First-principles data

[DFT (r2SCAN)] Y4Rh4Ge3 (space group C2/c): energy above the convex hull = 0.0 meV atom⁻¹, cohesive energy = 5.56 eV/atom, D(EF) = 0.42 per eV per atom, unrenormalised electronic heat capacity coefficient = 10.9 mJ/(mol K²), volumetric mass density = 7.72 g/cm3
[PBEsol+DMFT] Rh6CuNiAl4 (space group I4/mmm), -2.4% biaxial strain in the (001) plane: electronic heat capacity coefficient = 32.12 mJ/(mol K²)
[DFT (r2SCAN)] hafnium carbodiimide (Hf(CN2)2) (space group Pbcn): S_vib(50 K) = 11.2 J/(mol K), S_vib(100 K) = 36.4 J/(mol K), S_vib(200 K) = 86.1 J/(mol K), S_vib(298 K) = 126.7 J/(mol K), S_vib(600 K) = 215.6 J/(mol K), S_vib(1000 K) = 292.6 J/(mol K)
[DFT (r2SCAN)] Ir5Sn7 (space group I4mm): energy above the convex hull = 3 meV atom⁻¹, cohesive energy = 5.14 eV/atom, D(EF) = 0.35 per eV per atom, unrenormalised electronic heat capacity coefficient = 10.0 mJ/(mol K²), volumetric mass density = 12.44 g/cm3, heat of formation with spin-orbit effects included = -0.250 eV/atom
[r²SCAN+rVV10] AgHg2InTe4 (space group I-42m): S_vib(50 K) = 105.6 J/(mol K), S_vib(100 K) = 204.8 J/(mol K), S_vib(200 K) = 330.4 J/(mol K), S_vib(298 K) = 407.2 J/(mol K), S_vib(600 K) = 544.8 J/(mol K), S_vib(1000 K) = 646.4 J/(mol K)
[DFT (r2SCAN)] GeHfO3 (space group R3m): lowest zone-centre optic mode frequency (negative when imaginary) = 168.8 1/cm, αV/3 (300 K) = 3.717 ppm/K, Grüneisen parameter at room temperature = 0.573, heat capacity Cp at room temperature = 99.55 J/(mol K), absolute entropy at 298.15 K = 110.80 J/(mol K)
[PET-OMat, harmonic, at constant volume, on a structure that the potential relaxed and DFT didn't] Sc4B3Bi (space group P-6m2): harmonic vibrational heat capacity at T = 298 K using a machine-learning force field (MLFF) = 160.0 J/(mol K)
[DFT (r2SCAN)] orthorhombic osmium diboride (OsB2): energy above the convex hull = 0.0 meV atom⁻¹, cohesive energy = 7.07 eV/atom, D(EF) = 0.18 per eV per atom, unrenormalised electronic heat capacity coefficient = 1.29 mJ/(mol K²), volumetric mass density = 12.82 g/cm3, heat of formation with spin-orbit effects included = -0.214 eV/atom; vs observed: Sommerfeld coefficient = 1.95 mJ/(mol K²) (below 10 K, by heat capacity, on a single crystal), density = 12.83 g/cm³ (orthorhombic, theoretical density)
[r²SCAN+rVV10] BaGeP2 (space group I-42d): S_vib(50 K) = 18.8 J/(mol K), S_vib(100 K) = 50.0 J/(mol K), S_vib(200 K) = 100.0 J/(mol K), S_vib(298 K) = 134.8 J/(mol K), S_vib(600 K) = 201.2 J/(mol K), S_vib(1000 K) = 251.6 J/(mol K)
[DFT (r2SCAN)] Sc2NiSi (space group Amm2): energy above the convex hull = 55 meV atom⁻¹, cohesive energy = 5.03 eV/atom, D(EF) = 0.52 per eV per atom, unrenormalised electronic heat capacity coefficient = 4.92 mJ/(mol K²), volumetric mass density = 4.20 g/cm3
[PBEsol+DMFT] ScPtPdIn (space group F-43m), (110) surface plane, film thickness 4.6 Å: electronic heat capacity coefficient = 5.208 mJ/(mol K²)
[DFT (r2SCAN)] Ag2Au6Ge (space group Cmmm): energy above the convex hull = 87 meV atom⁻¹, cohesive energy = 3.32 eV/atom, D(EF) = 0.31 per eV per atom, unrenormalised electronic heat capacity coefficient = 6.57 mJ/(mol K²), volumetric mass density = 15.16 g/cm3, heat of formation with spin-orbit effects included = 0.036 eV/atom
[DFT (r2SCAN)] lanthanum monogermanide (LaGe) (space group Cmcm): energy above the convex hull = 11 meV atom⁻¹, cohesive energy = 4.84 eV/atom, D(EF) = 0.55 per eV per atom, unrenormalised electronic heat capacity coefficient = 2.60 mJ/(mol K²), volumetric mass density = 6.50 g/cm3; vs observed: LaGe (Pnma): Sommerfeld coefficient = 5 mJ/(mol K²) (from the heat capacity, on a single crystal)
[DFT (r2SCAN)] LaNiGe (space group P-6m2): energy above the convex hull = 21 meV atom⁻¹, cohesive energy = 4.90 eV/atom, D(EF) = 0.87 per eV per atom, unrenormalised electronic heat capacity coefficient = 6.12 mJ/(mol K²), volumetric mass density = 7.03 g/cm3
[DFT (r2SCAN)] CaGe2NbO7 (space group C2): CV,m at 50 K = 33 J/(mol K), CV,m at 100 K = 88 J/(mol K), CV,m at 200 K = 163 J/(mol K), CV,m at 298 K = 204 J/(mol K), CV,m at 600 K = 251 J/(mol K), CV,m at 1000 K = 265 J/(mol K)
[DFT (r2SCAN)] SrCu2AlSi (space group Imm2): energy above the convex hull = 112 meV atom⁻¹, cohesive energy = 3.86 eV/atom, D(EF) = 0.37 per eV per atom, unrenormalised electronic heat capacity coefficient = 4.35 mJ/(mol K²), volumetric mass density = 4.92 g/cm3
[PBEsol+DMFT] TaNbC2 (space group Pmmn): electronic heat capacity coefficient = 2.980 mJ/(mol K²)
[DFT (r2SCAN)] Ca2AgAl7 (space group P4mm): energy above the convex hull = 0.0 meV atom⁻¹, cohesive energy = 3.50 eV/atom, D(EF) = 0.23 per eV per atom, unrenormalised electronic heat capacity coefficient = 5.4 mJ/(mol K²), volumetric mass density = 3.04 g/cm3
[DFT (r2SCAN)] VZnSn4 (space group P4/mcc): energy above the convex hull = 149 meV atom⁻¹, cohesive energy = 3.10 eV/atom, D(EF) = 0.52 per eV per atom, unrenormalised electronic heat capacity coefficient = 7.32 mJ/(mol K²), volumetric mass density = 7.50 g/cm3, heat of formation with spin-orbit effects included = 0.100 eV/atom
[DFT (r2SCAN)] amorphous W55Ir40Au5 (remark: a learned potential made the glass): vibrational entropy at 300 K = 4.71 k_B per atom, zero-point energy = 24.5 meV atom⁻¹
[DFT (r2SCAN)] Sr3Ag4Sn7 (space group C2/m): energy above the convex hull = 35 meV atom⁻¹, cohesive energy = 3.20 eV/atom, D(EF) = 0.35 per eV per atom, unrenormalised electronic heat capacity coefficient = 11.6 mJ/(mol K²), volumetric mass density = 6.91 g/cm3, heat of formation with spin-orbit effects included = -0.366 eV/atom
[PET-OMAD-S (machine-learned potential)] Cd2TeSe (space group P-4m2): αV/3 (300 K) = 5.082 ppm/K, Grüneisen parameter at room temperature = 0.531, heat capacity Cp at room temperature = 97.16 J/(mol K), absolute entropy at 298.15 K = 182.76 J/(mol K)
[r²SCAN+U] MnZr(BO3)2 (space group R-3): CV,m at 50 K = 18 J/(mol K), CV,m at 100 K = 62 J/(mol K), CV,m at 200 K = 124 J/(mol K), CV,m at 298 K = 160 J/(mol K), CV,m at 600 K = 212 J/(mol K), CV,m at 1000 K = 234 J/(mol K)
[DFT (r2SCAN)] lithium orthoantimonate (Li3SbO4) (space group P2/c): CV,m at 50 K = 11.2 J/(mol K), CV,m at 100 K = 45.6 J/(mol K), CV,m at 200 K = 112.8 J/(mol K), CV,m at 298 K = 148.8 J/(mol K), CV,m at 600 K = 184.0 J/(mol K), CV,m at 1000 K = 193.6 J/(mol K)
[PBEsol+DMFT] MoPt2 (space group Immm), -1% axial strain in the [010] direction: electronic heat capacity coefficient = 4.830 mJ/(mol K²)
[DFT (r2SCAN)] Pd12Bi3Sb (space group P4/mmm): energy above the convex hull = 42 meV atom⁻¹, cohesive energy = 3.91 eV/atom, D(EF) = 0.92 per eV per atom, unrenormalised electronic heat capacity coefficient = 34.7 mJ/(mol K²), volumetric mass density = 12.35 g/cm3, heat of formation with spin-orbit effects included = -0.205 eV/atom
[DFT (r2SCAN)] Sr2YCu2AlO7 (space group Ima2): S_vib(50 K) = 20 J/(mol K), S_vib(100 K) = 75 J/(mol K), S_vib(200 K) = 192 J/(mol K), S_vib(298 K) = 287 J/(mol K), S_vib(600 K) = 488 J/(mol K), S_vib(1000 K) = 646 J/(mol K)
[PBEsol+DMFT] FeCo4Mn (space group P6/mmm): electronic heat capacity coefficient = 68.76 mJ/(mol K²)
[DFT (r2SCAN)] Ba2As6O11 (space group P1): CV,m at 50 K = 108 J/(mol K), CV,m at 100 K = 205 J/(mol K), CV,m at 200 K = 315 J/(mol K), CV,m at 298 K = 374 J/(mol K), CV,m at 600 K = 441 J/(mol K), CV,m at 1000 K = 462 J/(mol K)
[PBEsol+DMFT] titanium monoselenide (TiSe) (space group P6_3/mmc): electronic heat capacity coefficient = 3.728 mJ/(mol K²)
[DFT (r2SCAN)] ScMnCuSi2 (space group I-4m2): energy above the convex hull = 63 meV atom⁻¹, cohesive energy = 4.61 eV/atom, D(EF) = 0.50 per eV per atom, unrenormalised electronic heat capacity coefficient = 5.85 mJ/(mol K²), volumetric mass density = 4.84 g/cm3
[r²SCAN+U] CeU4O10 (space group I4/mmm): energy above the convex hull = 18 meV atom⁻¹, D(EF) = 0.26 per eV per atom, unrenormalised electronic heat capacity coefficient = 9.2 mJ/(mol K²), volumetric mass density = 10.17 g/cm3, DOS at EF with SOC = 0.27 per eV per atom